Simulation summary

Crystal  Symmetry  Case  Functional  Result  observed
Sn2F3I  Cmcm  -  r²SCAN+SOC  volume 23 Å³ per atom  volume 22.97 Å³/atom (diffraction)
BiGaO2S  P4mm  n-type carriers  HSE06+SOC  maximum power factor divided by relaxation time at 300 K 3.1 ×10¹⁰ W/(m K² s); maximum power factor divided by relaxation time at 600 K 9.4 ×10¹⁰ W/(m K² s); maximum power factor divided by relaxation time at 900 K 18 ×10¹⁰ W/(m K² s)  -